O3-ScNaO2 (R-3m), under 4 GPa pressure / PET-OMat-S (machine-learned potential) / cell volume per atom 11.6 Å³ per atom [experiment: ScNaO2 (R-3m) at ambient pressure: volume = 11.77 Å³/atom (diffraction)]
cubic W7Ta (Im-3m) / PBEsol / cell volume per atom 15.9 Å³ per atom
cubic Sc2ZnS4 (Fd-3m) / r2SCAN+D3 / cell volume per atom 20.3 Å³ per atom
Föppl-structure lithium peroxide, (11-20)-plane biaxial strain: +1.5% / PBEsol / cell volume per atom 8.2 Å³ per atom [experiment: unstrained LiO (P63/mmc): volume = 8.47 Å³/atom (diffraction)]
orthorhombic PbGeTeS (Pmn2_1) / PBE / cell volume per atom 27.9 Å³ per atom
tetragonal cesium hydride (I4_1md) / r²SCAN / cell volume per atom 31.2 Å³ per atom [experiment: CsH (Fm-3m): volume = 32.40 Å³/atom (diffraction)]
monoclinic Mn3NaO4 (Pc) / r²SCAN / cell volume per atom 13.0 Å³ per atom
NbWCo6 (P-6m2) / r²SCAN / cell volume per atom 11.4 Å³ per atom
molybdenum trioxide-II (P2_1/m) / LDA / cell volume per atom 11.9 Å³ per atom [experiment: MoO3 (Pnma): volume = 12.68 Å³/atom (diffraction)]
triclinic TcO(SO4)·H2O (P-1) / r²SCAN / cell volume per atom 11.2 Å³ per atom
orthorhombic CsPSe3 (Pbcm) / r2SCAN+rVV10 / cell volume per atom 32.6 Å³ per atom
monoclinic FeBeF5 (C2/c) / r2SCAN+U / cell volume per atom 12.0 Å³ per atom
CdZnO2 (Cm), -4.5% biaxial strain in the (001) plane / PBE / cell volume per atom 14.0 Å³ per atom
tetragonal europium ditelluride (I4/mmm) / r2SCAN+rVV10 / cell volume per atom 31.1 Å³ per atom
ZnIn2Se4 (R3m) / r2SCAN+rVV10 / cell volume per atom 26.1 Å³ per atom [experiment: ZnIn2Se4 (I-4): volume = 26.60 Å³/atom (diffraction)]
tetragonal ordered Sn0.25Si0.75 (P-4m2) / PBE / cell volume per atom 23.9 Å³ per atom
cubic IrAsSe (P2_13) / PET-OMAD-S (machine-learned potential) / cell volume per atom 17.5 Å³ per atom
orthorhombic In2CoAc4Ba2 (Immm) / r²SCAN / cell volume per atom 38.8 Å³ per atom
Al(H2PO2)3 (R-3) / r²SCAN / cell volume per atom 10.8 Å³ per atom
tetragonal AlPt5P (P4/mmm) / optB88-vdW / cell volume per atom 15.5 Å³ per atom
hexagonal GaCuTi (P6_3/mmc) / r²SCAN / cell volume per atom 14.3 Å³ per atom
trigonal ordered Sn0.5Ge0.5Se2 (P-3m1) / PBE+D3(BJ) / cell volume per atom 23.5 Å³ per atom
Al3O4F (Cc) / r²SCAN / cell volume per atom 8.9 Å³ per atom
cubic ordered Zr0.25Hf0.75N (Pm-3m) / r²SCAN / cell volume per atom 11.7 Å³ per atom
tetragonal Ni2CsP2 (I4/mmm) / r²SCAN / cell volume per atom 21.0 Å³ per atom
TlPb3F9 (R-3) / r2SCAN+rVV10 / cell volume per atom 15.7 Å³ per atom
cubic IrCaKH6 (F-43m) / r²SCAN / cell volume per atom 11.8 Å³ per atom
Nb3Ag (Cmmm) / SevenNet-0 (machine-learned potential) / cell volume per atom 18.3 Å³ per atom
ScAlN2 (P-4m2) / LDA / cell volume per atom 11.9 Å³ per atom
SnSiGe2 (R3m) / PET-OMat-S (machine-learned potential) / cell volume per atom 25.8 Å³ per atom
cubic Ag3Li (Pm-3m) / PBE / cell volume per atom 17.0 Å³ per atom
marcasite-type iron diselenide (Pnnm), (100)-plane biaxial strain: -1.2% / PET-MAD-S 1.6 (machine-learned potential) / cell volume per atom 16.3 Å³ per atom [experiment: unstrained FeSe2 (Pnnm): volume = 16.58 Å³/atom (diffraction)]